DFT results

Within r²SCAN+rVV10, P4/nmm ZrS(001) on Im-3m Cr(100) is found to have a W_sep of 1.67 J/m^2, a shortest interfacial contact distance of 2.30 Å and a work function difference (ZrS minus Cr) of -0.42 eV.
Lu9ZnGa2 (Cmmm) was studied in SevenNet-0 (machine-learned potential) (remark: doubtful: it relaxed to a cell whose proportions differ from the given one's by over 8%), where its lowest zone-center optical phonon frequency (negative if imaginary) equals 38.42 cm^-1.
Within PBEsol, ThSiSe (I4/mmm) (+4.5% shear, axes [110] and [001]) is found to have a lowest zone-center optical phonon frequency (negative if imaginary) of -151.7 cm^-1.
In experiments on MgCu2SiSe4 (Pmn21), the volume is 21.98 Å³/atom (293 K, diffraction). MgCu2SiSe4 (I-42m) was studied in HSE06, where its atomic volume equals 22.2 A^3/atom.
As on S's site in Sr2P2S6 (P21/c) (site 4e at 0.28 0.69 0.96, in the growth that favours it most) was studied in r²SCAN with HSE06 band edges, where its E_form at the VBM (q = +2) equals -0.24 eV, its E_form at the VBM (q = +1) equals 0.20 eV, its E_form at the VBM (q = 0) equals 1.59 eV and its E_form at the VBM (q = -1) equals 3.51 eV.
Within HSE06, Ag2ZnF8 (P21/c) is found to have a calculated minimum direct band gap of 2.98 eV and a calculated fundamental gap including spin–orbit effects of 2.92 eV.
Ba3SrBi2O (Immm) was studied in r²SCAN+rVV10, where its CBM effective mass equals 0.19 m₀.
Hf(0001)/WO3(001) was studied in r²SCAN+rVV10, where its shortest interfacial contact distance equals 1.99 Å and its interface dipole potential equals -1.27 eV.
Holes in BiInF6 (R-3) was studied in r²SCAN + SOC, where its Seebeck coefficient α for a doping density of 1e+18/cm³ at 600 K equals 764 μV K⁻¹, its Seebeck coefficient α for a doping density of 1e+19/cm³ at 600 K equals 566 μV K⁻¹, its Seebeck coefficient α for a doping density of 1e+20/cm³ at 600 K equals 368 μV K⁻¹ and its Seebeck coefficient α for a doping density of 1e+21/cm³ at 600 K equals 172 μV K⁻¹.
Ti10Sb7 (P-31m) was studied in r2SCAN, where its N(EF) including spin-orbit coupling equals 0.69 per eV per atom.
Within r²SCAN+U, Ca2MnRuO6 (P21/c) is found to have a calculated Eg of 0.00 eV.
CaMnZnP2 (P21/c) was studied in r2SCAN, where its atomic volume equals 19.2 A^3/atom.
Measurements on CaCuGe (Pna21) find a volume of 19.46 Å³/atom (diffraction). CaCuGe (Pnma) was studied in r2SCAN, where its atomic volume equals 19.0 A^3/atom.
Within HSE06, a F(O) center in ferroelectric lithium metaniobate (R3c) (remark: further charges may be stable) is found to have a ZPL energy for hole capture by the 0 charge state of 4.32 eV, a dFC (hole capture, initial charge state 0) of 0.86 eV, a mean phonon energy ħω for hole capture at q = 0 of 91 meV, a S (Huang–Rhys, lower bound) for h⁺ capture at q = 0 of 9.4, a classical barrier for nonradiative hole capture in charge state 0 of 3.49 eV and a luminescence peak if a centre of charge 0 captures a hole radiatively of 3.46 eV.
Si(001) with a NiSi overlayer, with interfacial As was studied in r²SCAN with HSE06 band edges (remark: this method failed its lab check), where its Ec − EF at the interface equals 0.40 eV and its EF − Ev at the interface equals 0.72 eV.
Al3PAs2 (Imm2) (+3% (001) biaxial strain) was studied in r2SCAN, where its largest P–ligand distance in the first coordination shell equals 2.419 Å and its out-of-plane strain normal to (001) equals -2.986 %.
Within r2SCAN, Ti2WZn (Fm-3m) is found to have an average QTAIM charge of Ti of 1.21 e, an average QTAIM charge of W of -1.66 e and an average QTAIM charge of Zn of -0.76 e.
C4H14F5N2Sc (Ibam) was studied in r²SCAN+rVV10, where its average QTAIM charge of N equals -1.16 e, its average QTAIM charge of H equals 0.24 e, its average QTAIM charge of Sc equals 2.25 e, its average QTAIM charge of C equals 0.16 e and its average QTAIM charge of F equals -0.80 e.
BaNi2(PO4)2 (R-3) was studied in r²SCAN+U, where its energy separation to the next valence band of the same spin equals 0.00 eV.
K2Tl2MnCl6 (C2/m) was studied in r²SCAN+U+rVV10, where its distance to the convex hull equals 53 meV/atom, its mass density equals 3.76 g/cm³ and its formation enthalpy with spin-orbit coupling equals -1.617 eV per atom.
Within r2SCAN, AgScSbS4 (Imma) is found to have a shear modulus μ of 21.5 GPa, a Young's modulus (Y) of 58.4 GPa, a Poisson's ratio of 0.36, a mass density of 4.22 g/cm³, a bulk modulus under hydrostatic loading of 67.5 GPa and a universal anisotropy factor AU of 0.64.
Within r²SCAN+U, Bi2CoSbO8 (Cmmm) is found to have a shear modulus μ of 71.0 GPa, a Young's modulus (Y) of 186 GPa, a Poisson's ratio of 0.31, a mass density of 7.82 g/cm³, a bulk modulus under hydrostatic loading of 162 GPa and a universal anisotropy factor AU of 1.8.
In the lab, RuO2 (P42/mnm) shows a volume of 10.45 Å³/atom (diffraction). RuO2 (P42/mnm) was studied in rVV10, where its atomic volume equals 10.9 A^3/atom.
Within r²SCAN+rVV10, Cs2KSn2Cl7 (I4/mmm) is found to have a Sn–Cl nearest-neighbor distance of 2.75 Å, a Cs–Cl nearest-neighbor distance of 3.38 Å and a K–Cl nearest-neighbor distance of 3.73 Å.